First-principles data

monoclinic AgCl4Li (space group C2/m, no. 12)
functional: r²SCAN
ρ: 3.09 g/cm^3
energy relative to the most stable decomposition products: 56 meV atom⁻¹
cohesive energy per atom: 2.52 eV atom⁻¹

Tc7CuSi13 (space group Cc)
functional: r²SCAN
remark: without LO-TO splitting
highest optical phonon frequency at Γ: 516 cm⁻¹

rhombohedral CNNb2 (11-20) surface (space group R-3m, no. 166), 4.7 Å film
functional: SevenNet-0 (machine-learned potential)
surface energy per unit area: 2.1 J/m^2

tetragonal BH4K (space group P4_2/nmc, no. 137)
functional: PBE
ρ: 1.19 g/cm^3
energy relative to the most stable decomposition products: -203 meV atom⁻¹
cohesive energy per atom: 3.10 eV atom⁻¹
lab value: BH4K (cubic, Fm-3m): density = 1178 kg/m³ (298 K)

rock salt CTi
functional: LDA
density of electronic states g(E) within roughly 0.4 eV on either side of the Fermi level: 0.155 states/eV per atom

rutile SnO2 (space group P42/mnm), -1.6% biaxial strain in the (001) plane
functional: PBEsol
directionally averaged hole effective mass (harmonic mean): 1.381 m_0
G_VRH: 87.28 GPa
VRH Young's modulus: 230.2 GPa
stiffness matrix element C11: 248.6 GPa
stiffness matrix element C12: 192.4 GPa
lab value: unstrained SnO2 (P42/mnm): shear modulus = 101.8 GPa (single crystal, average of measured elastic constants), Young's modulus = 230 GPa (typical, dense ceramic), C11 = 262 GPa (single crystal, ultrasonic pulse superposition), C12 = 177 GPa (single crystal, ultrasonic pulse superposition)

hexagonal Ga3Hf5 (space group P6_3/mcm, no. 193)
functional: r²SCAN
ρ: 11.74 g/cm^3
energy relative to the most stable decomposition products: -13 meV atom⁻¹
cohesive energy per atom: 5.55 eV atom⁻¹
total DOS at the Fermi energy: 0.66 per eV per atom

hexagonal GeYbZn (space group P6_3mc, no. 186)
functional: r²SCAN
volume per atom: 20 Å^3/atom

Rb2AgInI6 (space group P21/c)
functional: r2SCAN+rVV10
calculated VBM–CBM gap: 1.0 eV

trigonal Cl8MgO6Tb6 (space group P-3m1, no. 164)
functional: HSE06
remark: 4f levels left out
calculated VBM–CBM gap: 5.7 eV

Si(111) terminated with 2/3 F and 1/3 SiH3
functional: VASP (PBE)
grafting energy (ΔE_graft): -0.600 eV per site
surface ionization potential: 5.43 eV
Eea: 4.86 eV

orthorhombic H4I3In2N (space group Cmm2, no. 35)
functional: rev-vdW-DF2
enthalpy of formation: -0.4 eV atom⁻¹

zinc-blende CdS (space group F-43m)
functional: HSE06
calculated VBM–CBM gap: 2.2 eV
lab value: band gap = 2.41 eV (cubic)

LaMn3Rh4O12 (space group Im-3)
functional: PBE
calculated minimum vertical gap between the valence and conduction bands: 0.44 eV

tetragonal SeTeZn2 (space group P-4m2, no. 115), -2.4% biaxial strain in the (001) plane
functional: PBEsol
calculated VBM–CBM gap: 0.9 eV
lab value: unstrained ZnSe0.5Te0.5 (alloy, F-43m): band gap = 2.3 eV

orthorhombic NbWZr (space group Imma, no. 74)
functional: PBE
volume per atom: 19 Å^3/atom

tetragonal Cl4FeK (space group I-4, no. 82)
functional: r2SCAN+U
calculated VBM–CBM gap: 2.6 eV

trigonal As2CaO6 (space group P-31m, no. 162)
functional: r2SCAN+rVV10
calculated VBM–CBM gap: 4.5 eV

alpha-alane (AlH3), +1.5% biaxial strain in the (0001) plane
functional: PBEsol
transverse elastic wave velocity in the polycrystal: 5.422 km s⁻¹
Debye characteristic temperature from elastic data: 869.1 K

triclinic Cs5MnOS3 (space group P-1, no. 2)
functional: PBE
enthalpy of formation: -1.1 eV atom⁻¹

Re2SbO6 (space group C2/c)
functional: r²SCAN
ρ: 9.01 g/cm^3
energy relative to the most stable decomposition products: -14 meV atom⁻¹
cohesive energy per atom: 5.47 eV atom⁻¹
total DOS at the Fermi energy: 0.24 per eV per atom

BaGeTeO6 (space group P312)
functional: r2SCAN+rVV10
volume per atom: 15 Å^3/atom

trigonal CaF6Mg2 (space group P-31m, no. 162), ion: Mn2+
functional: a hybrid's calculation of manganese's light (HSE06 ΔSCF on r2SCAN+U's structure, scaled to measurement)
Mn²⁺ emission energy: 2.08 eV

orthorhombic C2O8Sb2Sr (space group Ccc2, no. 37)
functional: r²SCAN
ρ: 4.63 g/cm^3
energy relative to the most stable decomposition products: 4 meV atom⁻¹
cohesive energy per atom: 5.25 eV atom⁻¹

RbLi3O2 (space group C2/m)
functional: r²SCAN
enthalpy of formation: -1.7 eV atom⁻¹

orthorhombic LaRe2Ru2Si2 (space group Cmmm, no. 65), no spin
functional: r²SCAN
volume per atom: 17 Å^3/atom

zinc blende SeZn (space group F-43m, no. 216), at 0.5 GPa
functional: Stillinger-Weber (force field)
volume per atom: 23 Å^3/atom
lab value: SeZn (F-43m) at ambient pressure: volume = 22.76 Å³/atom (diffraction)

C15 Zn2Zr (space group Fd-3m, no. 227), -1% uniaxial strain along [001]
functional: PBE
calculated VBM–CBM gap: 0.0 eV
lab value: unstrained Zn2Zr (cubic Laves, MgCu2 type, Fd-3m): band gap = 0 eV (a metal, no gap)

cubic C4NbW3 (space group Pm-3m, no. 221)
functional: LDA
density of electronic states g(E) within roughly 0.4 eV on either side of the Fermi level: 0.451 states/eV per atom
G_VRH: 193.5 GPa
VRH Young's modulus: 497.6 GPa

CeIr2Al (space group R-3m)
functional: r²SCAN
enthalpy of formation: -1.0 eV atom⁻¹

h-BN (space group P6_3/mmc, no. 194)
functional: optB86b-vdW
volume per atom: 9 Å^3/atom
lab value: volume = 9.04 Å³/atom (diffraction)

hexagonal AuBiLa (space group P6_3/mmc, no. 194), no spin
functional: PBE
calculated VBM–CBM gap: 0.0 eV